* 2H-gallium phosphide: HSE06 calculated electronic band gap 2.1 eV [expt.: GaP (P63mc): band gap 2.19 eV (nanostructure, film, 10 K, photoluminescence excitation)]
* Cu3TaSe2S2 in Cmm2: r²SCAN elastic stiffness constant C44 20.2 GPa, elastic stiffness constant C55 19.8 GPa, elastic stiffness constant C66 36.2 GPa